With r2SCAN, we obtain for La3IrIn3Sn2 (P-62m, No. 189) a Sn 5p orbital occupancy per atom of 2.8 and a DOS-weighted average of E − EF over occupied Sn 5p states of -2.32 eV.
With r2SCAN+rVV10, we obtain for the (0001) surface of 3R-molybdenum diselenide (R3m, No. 160) (Se termination above Mo) an average surface energy of 0.19 J m⁻², a cleavage energy Ecl of 23.7 meV/Å² and an average isotropic surface stress (positive = tensile) of 0.1 N/m.
With r2SCAN+U, we obtain for Fe3O2(PO4)2 (P21/c, No. 14) an average Bader charge of Fe of 2.02 e, an average Bader charge of P of 3.91 e and an average Bader charge of O of -1.39 e.
With SevenNet-0 (machine-learned potential), we obtain for TiAgZn (P-6m2, No. 187) (on the lattice of HfAgZn) a wavenumber of the lowest-lying optical phonon at the Brillouin zone centre (negative if imaginary) of 39.98 cm⁻¹.
With r2SCAN with HSE06 band edges, we obtain for a tungsten antisite on the tin site in Cu6SnWSe8 (F-43m, No. 216) (in the growth that favours it most) (remark: further charges may be stable) a defect formation enthalpy with the Fermi energy at midgap of 1.05 eV.
With r2SCAN, we obtain for BaMg2IrIn (P4/mmm, No. 123) an unsigned quadrupole coupling constant (QCC) of Mg of 22.1 MHz, a highest nuclear quadrupole resonance frequency of magnesium of 6.57 MHz, an EFG tensor eigenvalue Vzz for In of -35.1 ×10²¹ V/m², a ηQ(In) of 0.00, an unsigned quadrupole coupling constant (QCC) of In of 654 MHz and a highest nuclear quadrupole resonance frequency of indium of 109 MHz.
Calculations on TlLiZn3O4 (Cm, No. 8) (on the lattice of TlLiCd3O4) with r2SCAN yield a wavenumber of the lowest-lying optical phonon at the Brillouin zone centre (negative if imaginary) of 18.50 cm⁻¹ and an isotropically averaged refractive index n(λ → ∞) of 2.169.
With r2SCAN, we obtain for Ba2Ca5 (R-3m) a theoretical band gap of 0.00 eV.
With r2SCAN, we obtain for SrCo4In2Ge4 (I-42m, No. 121) an E_hull of 27 meV atom⁻¹, an atomization energy per atom of 3.95 eV per atom and a mass density of 7.67 g/cc.
Calculations on Mn2InC (P63/mmc, No. 194) with r2SCAN yield a volume-normalized absorption cross section of a small nanosphere in water (400–700 nm) of 12 μm²/μm³ and a volume-normalized absorption cross section of a small nanosphere in water (700–1350 nm) of 3.9 μm²/μm³.
With r2SCAN+D3(BJ), we obtain for C8H19AlCl2N2 (P21, No. 4) (remark: doubtful: the cell isn't fully relaxed) an average volume per atom of 9.4 Å3/atom. Experiment gives it a volume of 9.81 Å³/atom (100 K, diffraction).
Calculations on Sc6PtSn2 (P-62m, No. 189) with r2SCAN yield a volume-normalized absorption cross section of a small nanosphere in water (400–700 nm) of 17 μm²/μm³ and a volume-normalized absorption cross section of a small nanosphere in water (700–1350 nm) of 6.9 μm²/μm³.
Calculations on 15R-ZnS (R3m) with r2SCANh yield a theoretical Eg (direct) of 3.43 eV, a mass density of 4.13 g/cc and an energy above the convex hull of competing phases of -618 meV atom⁻¹. In experiments on ZnS (phase not stated), the density is 4.09 g/cm³ (298 K, CVD). In experiments on ZnS (zincblende, F-43m), the band gap is 3.66 eV (300 K).
With r2SCAN+rVV10 shifted to the HSE06 gap, we obtain for C5H4Br2CuN (P21/c, No. 14) a direct absorption onset at α = 1 μm⁻¹ of 3.16 eV, a theoretical absorption onset relative to the band gap of 0.29 eV, a direct absorption onset at α = 10 μm⁻¹ of 3.53 eV, a direct optical absorption coefficient α at λ = 589 nm of 0.00 per μm and a limiting efficiency of a 0.5-micrometre-thick solar cell based on the direct absorption spectrum of 2.7 %.
Calculations on Bi substituting for Zr in MgZrF6 (Fm-3m) (1 in 4) with PBEsol yield a theoretical widest DOS gap near the Fermi level EF of 4.756 eV and a theoretical HOMO-LUMO gap of 0.298 eV.
With r2SCAN+U shifted to the HSE06 gap, we obtain for SrFeCmO4 (I4mm, No. 107) a direct absorption onset at α = 1 μm⁻¹ of 3.79 eV, a theoretical absorption onset relative to the band gap of 0.15 eV, a direct absorption onset at α = 10 μm⁻¹ of 4.19 eV, a direct optical absorption coefficient α at λ = 589 nm of 0.00 per μm and a limiting efficiency of a 0.5-micrometre-thick solar cell based on the direct absorption spectrum of 0.4 %.
With HSE06, we obtain for irarsite (IrAsS) (P213, No. 198) a theoretical Eg (direct) of 2.93 eV, a bandgap calculated with spin–orbit coupling (SOC) of 2.36 eV, a mass density of 10.28 g/cc and an energy above the convex hull of competing phases of 6 meV atom⁻¹. Measurements on IrAsS (pyrite type, Pa-3) find a density of 10.23 g/cm³ (298 K, X-ray density).
With r2SCAN, we obtain for CaMgIn (P4/nmm, No. 129) a theoretical band gap of 0.00 eV.
With r2SCAN, we obtain for TaW5 (Cmmm, No. 65) a CIELAB lightness L* of 79, a CIELAB a* (+ red, − green) of 2, a b* value of 2 and a chroma in the CIE L*a*b* colour space of 3.
With r2SCAN, we obtain for Ca2IrInC (P4/mmm, No. 123) an imaginary dielectric function ε2 (interband only) at 0.5 eV of 45, an imaginary dielectric function ε2 (interband only) at 0.75 eV of 41, an imaginary dielectric function ε2 (interband only) at 1 eV of 24, an imaginary dielectric function ε2 (interband only) at 1.25 eV of 20, an imaginary dielectric function ε2 (interband only) at 1.5 eV of 18 and an imaginary dielectric function ε2 (interband only) at 2 eV of 16.
With r2SCAN, we obtain for Fe9Sn (P4/mmm, No. 123) a mass density of 8.06 g/cc, an energy above the convex hull of competing phases of 91 meV atom⁻¹, an atomization energy per atom of 4.43 eV per atom and a DOS at the Fermi level of 0.60 per eV per atom.
Calculations on B on Si's site next to P on Si's site in HfSiO4 (I41/amd) with HSE06 (remark: some electrons of B_Si–P_Si(-4) may be the host's own; B_Si–P_Si(-4) may not be converged; shallow levels aren't counted) yield a lowest stable charge state of -4 e.
Calculations on GaBr2I (C2/m, No. 12) with HSE06+D3 yield a wavenumber of the lowest-lying optical phonon at the Brillouin zone centre (negative if imaginary) of 18.69 cm⁻¹.
With r2SCAN+rVV10, we obtain for Tl2SrPuS4 (P2/m, No. 10) a separation of the two highest valence bands in the VBM spin channel of 0.56 eV.
With r2SCAN+rVV10, we obtain for RbBC8 (P-62m, No. 189) a mass density of 2.31 g/cc, an energy above the convex hull of competing phases of 20 meV atom⁻¹ and an atomization energy per atom of 6.97 eV per atom.
With r2SCAN, we obtain for Sc2PdGa8 (P4/mmm, No. 123) a real dielectric function ε1(633 nm) of -3.1 and an imaginary permittivity ε″ at 633 nm of 32.
With HSE06, we obtain for Cu16In8Al7ReS32 (P-4, No. 81) a bandgap calculated with spin–orbit coupling (SOC) of 1.37 eV, a mass density of 4.31 g/cc and an energy above the convex hull of competing phases of 39 meV atom⁻¹.
Calculations on Sc4SbTe4 (C2/m) with Eliashberg theory (on r2SCAN's linear response, with PBEsol's spin-orbit correction) yield a Sommerfeld constant from r2SCAN with any spin-orbit coupling correction included of 7.93 mJ/(mol K²), a superconducting transition temperature from anisotropic Eliashberg theory in r2SCAN, including any correction for spin-orbit coupling of 0.0 K, a λe-ph of 0.18, an isotropic Eliashberg Tc (r2SCAN, SOC-corrected where applicable) of 0.0 K, a product λ⟨ω²⟩ of EPC constant and mean square phonon frequency in r2SCAN, with any SOC correction of 67 meV² and an Allen-Dynes logarithmic average frequency ωln (r2SCAN, any SOC correction included) of 15.9 meV.
Calculations on BaMgIn3 (I4mm) with PBEsol yield a D(E) averaged from about 0.2 eV below to about 0.2 eV above EF of 0.358 states/eV per atom, an arithmetic mean of the Voigt and Reuss shear moduli of 18.98 GPa, a Young's modulus (Voigt–Reuss–Hill average) of 48.76 GPa, an elastic constant C11 of 55.59 GPa, an elastic constant C12 of 20.67 GPa and an elastic constant C13 of 31.73 GPa.
With r2SCAN+rVV10, we obtain for Co3AsP (P4/nmm) (remark: the magnetic order is undecided) a maximum local magnetic moment of 0.29 μ_B, a saturation magnetisation μ_0M_s of 0.00 T, a magnitude of the spin polarisation P at the Fermi energy of 0.00 % and a lowest energy among non-FM spin configurations, referenced to FM of -1 meV per magnetic atom.
With r2SCAN, we obtain for ScAl(BO3)2 (R-3, No. 148) a κ_lat along the a axis at 300 K from the phonon Boltzmann equation in r2SCAN of 22.80 W/(m K), a BTE-calculated b-direction phonon thermal conductivity κph at 300 K in r2SCAN of 22.80 W/(m K), a phonon thermal conductivity along the c axis at 300 K from r2SCAN Boltzmann transport calculations of 19.77 W/(m K), a Λ at κ_cum/κL = 0.5 (r2SCAN phonon BTE, 300 K) of 44.8 nm, a directionally averaged lattice thermal conductivity κl at 300 K for a monoisotopic composition (Peierls–Boltzmann equation, r2SCAN) of 21.98 W/(m K) and a τ_4ph⁻¹/τ_tot⁻¹ for heat-carrying modes (r2SCAN-BTE, T = 300 K) of 3.0 %.
With PBEsol, we obtain for CoNi2InSb (P3m1, No. 156) an elastic constant C33 of 248.3 GPa, an elastic constant C44 of 56.63 GPa, a directionally averaged bare plasma frequency of 4.546 eV, a bare in-plane plasma frequency ωp,ab of 5.251 eV, an ωp ∥ c of 2.618 eV and a ρ × λ (directional average) of 9.723 10⁻¹⁶ Ω m².